DFT results

According to PBE0@PBE, rhombohedral MgSiS3 in R-3 has a calculated band gap of 3.23 eV.
At the DFT (PBEsol) level, tetragonal Cs2HF in P4/mmm shows a calculated band gap of 2.28 eV.
According to DFT (PBEsol), trigonal NbTa2C3 in P-3m1 (on the lattice of HfTa2C3) has a calculated band gap of 0.00 eV.
According to HSE06 hybrid DFT, Cs2Ni3S4 in Fmmm has a calculated band gap of 2.41 eV.
According to HSE06 hybrid DFT, tetragonal HgCd(SCN)4 in I-4 has a calculated band gap of 3.60 eV. Measurements on it find a band gap of 3.27 eV.
According to r2SCAN meta-GGA, rhombohedral Na2TlBiSe4 in R-3m has a calculated band gap of 0.66 eV.
According to DFT (PBEsol), cubic Hg4Te3S in P-43m has a calculated band gap of 0.00 eV.
At the HSE06 hybrid DFT level, BaGeCl4 in P21 shows a calculated band gap of 4.61 eV.